{"compound": "a-Ge14Se86", "method": "r2SCAN+rVV10", "remark": "a learned potential made the glass", "mean Born charge of Ge [e]": 2.36, "mean Born charge of Se [e]": -0.38}
{"compound": "CsMo3Se3", "space_group": "P6_3/m, hexagonal", "method": "r2SCAN + spin-orbit coupling", "remark": "The undoped crystal's own electrons and holes change the coefficient by 10 μV/K or more up to 10²⁰ per cm³ at 300 K, up to 10²⁰ at 600 K and up to 10²⁰ at 900 K, and the second set's often at heavier doping and lower temperature too. Those values, of which some even have their sign reversed, hang on the gap, and on giving electrons and holes the same relaxation time. r2SCAN usually makes a gap too narrow. HSE06 gives these bands a gap of 0.02 eV", "intrinsic Seebeck coefficient at room temperature [μV/K]": -1, "intrinsic Seebeck coefficient at 600 K [μV/K]": -2, "intrinsic Seebeck coefficient at 900 K [μV/K]": -7}
{"compound": "single-layer MoSe2 supported on TaN (100)", "method": "r2SCAN+rVV10 with HSE06 band edges", "remark": "this method failed a lab check: a barrier's change between two contacts, against spectra", "barrier height Φ_Bn [eV]": 0.498, "barrier height Φ_Bp [eV]": 1.308}
{"compound": "TlGaSSe", "space_group": "P6_3mc, hexagonal", "system": "biaxially strained by +1.2% in the (0001) plane", "method": "r2SCAN+D3(BJ)", "softest optical mode frequency at q = 0 (negative if unstable) [cm-1]": 17.16}
{"compound": "CsLaP4O12", "space_group": "P21", "system": "on the r2SCAN structure", "method": "DD-r2SCANH with spin-orbit coupling", "calculated smallest valence-to-conduction band separation at the same k-point [eV]": 9.72}
{"compound": "MgRhF5", "space_group": "C2/c", "method": "r2SCAN + spin-orbit coupling", "spin-splitting energy ΔE (VB) [meV]": 0.00, "valence-band spin-splitting coefficient α [eV Å]": 0.00, "CB spin splitting [meV]": 0.00, "SOC-induced spin-splitting parameter α (conduction band) [eV Å]": 0.00}
{"compound": "Bi2MnPd3O8", "space_group": "P-1, triclinic", "method": "r2SCAN+U", "Mn-site μ_spin magnitude (incl. SOC) [Bohr magnetons]": 3.13, "net μ_spin (SOC) [μB per formula unit]": 3.39}
{"compound": "TiPt2Au", "space_group": "P4/mmm, tetragonal", "method": "r²SCAN", "EFG V_zz (Ti) [×10²¹ V/m²]": 1.43, "asymmetry parameter of the electric field gradient at Ti": 0.00, "Ti NQCC (absolute value) [MHz]": 8.53, "frequency of the uppermost Ti NQR line [MHz]": 1.83}
{"compound": "TiTa2CO2", "space_group": "Amm2, orthorhombic", "method": "r²SCAN", "formation energy per atom [eV atom⁻¹]": -1.7}
{"compound": "V6O11", "space_group": "P-1", "method": "r²SCAN", "formation energy per atom [eV atom⁻¹]": -2.7, "lab value": "formation enthalpy -4099 kJ/mol (powder, 298.15 K, combustion calorimetry)"}
{"compound": "RbTlHfF6", "space_group": "P312, trigonal", "method": "PET-MAD-S 1.6 (machine-learned potential)", "softest optical mode frequency at q = 0 (negative if unstable) [cm-1]": -42.37}
{"compound": "LiAgMgSiSe3Te", "space_group": "P1, triclinic", "method": "r²SCAN", "softest optical mode frequency at q = 0 (negative if unstable) [cm-1]": 45.91}
{"compound": "CoSc2IrO8", "space_group": "Cmmm, orthorhombic", "system": "absolute temperature 600 K", "method": "r2SCAN+U", "lattice thermal conductivity κ_L [W/mK]": 4.5, "isotopically pure lattice thermal conductivity [W/mK]": 4.5, "polycrystalline lattice thermal conductivity (100 nm grain size) [W/mK]": 3.7, "phononic thermal diffusivity [mm²/s]": 1.3, "constant-volume heat capacity [MJ/(m³ K)]": 3.40, "anharmonic linewidth/frequency (heat-capacity-weighted, %)": 5.2}
{"compound": "YbCmS3", "space_group": "Cmcm", "method": "r²SCAN", "shortest Yb–S bond length [Å]": 2.63, "nearest-neighbour distance d(Cm–S) [Å]": 2.76}
{"compound": "AcSF", "space_group": "P4/nmm, tetragonal", "method": "r²SCAN", "per-atom electron population of the occupied F(2p) states": 5.4, "band center ε_2p − E_VBM of occupied F states [eV]": -5.05}
{"compound": "BaCuAgSn2", "space_group": "I-4m2", "method": "r²SCAN", "per-atom electron population of the occupied Sn(5s) states": 1.6, "Sn 5s-band center vs. E_F (occupied states) [eV]": -7.32, "per-atom electron population of the occupied Sn(5p) states": 3.4, "Sn 5p-band center vs. E_F (occupied states) [eV]": -2.31}